{"compound": "monoclinic FeSrF5", "space_group": "P2_1/c", "method": "r2SCAN+U and HSE06", "electronic permittivity": 2.36, "ionic permittivity": 7.82, "refractive index": 1.54, "birefringence": 0.038, "reflectance below the gap": 0.045, "electronic polarisability [Å³ per formula unit]": 7.00}
{"compound": "CaW2O2(PO4)2", "space_group": "Fddd", "method": "r2SCAN+U", "volume [Å³ per atom]": 12.0}
{"compound": "rhombohedral Ga7Se10", "space_group": "R32", "system": "negative charge carriers (e⁻)", "method": "r2SCAN + SOC", "Seebeck coefficient at 300 K (doping 1e+18 per cm³) [μV/K]": -542, "Seebeck coefficient at 300 K (doping 1e+19 per cm³) [μV/K]": -359, "Seebeck coefficient at 300 K (doping 1e+20 per cm³) [μV/K]": -216, "Seebeck coefficient at 300 K (doping 1e+21 per cm³) [μV/K]": -61}
{"compound": "4H-zinc(II) sulfide", "space_group": "P6_3mc", "system": "Zn(S), site 2a at 0 0 0.19", "method": "HSE06", "remark": "further charges may be stable", "zero phonon line (hole capture at charge +1) [eV]": 1.90, "relaxation energy (hole capture at charge +1) [eV]": 0.66, "mean phonon energy (hole capture at charge +1) [meV]": 22, "lower bound on the Huang Rhys factor (hole capture at charge +1)": 30.1, "classical barrier to nonradiative capture (hole capture at charge +1) [eV]": 0.57, "emission peak if radiative (hole capture at charge +1) [eV]": 1.24}
{"compound": "CsLiUS3", "space_group": "Cmcm", "method": "r2SCAN+rVV10", "largest spin moment within a sphere [μB]": 1.90, "best other order less best altermagnet [meV per magnetic atom]": -12}
{"compound": "tetragonal Ga4GeSb2Se", "space_group": "I-42m", "system": "negative charge carriers (e⁻)", "method": "HSE06 + SOC", "highest power factor over relaxation time (with a coefficient of at least 100 microvolt per K, 600 K) [×10¹⁰ W/(m K² s)]": 12, "highest power factor over relaxation time (with a coefficient of at least 100 microvolt per K, 900 K) [×10¹⁰ W/(m K² s)]": 26}
{"compound": "tetragonal Pt4TiCa2Si3", "space_group": "P-4m2", "method": "r2SCAN", "volume [Å³ per atom]": 17.7}
{"compound": "GdGa2", "space_group": "P6/mmm", "method": "PBEsol", "density [g/cm³]": 7.965, "mean distance to the nearest neighbour [Å]": 2.665, "lattice constant a [Å]": 4.186, "lattice constant c [Å]": 4.076, "mean distance from Ga to its 3 nearest neighbours [Å]": 2.417, "experiment": "a = 4.223, c = 4.137 Å (diffraction)"}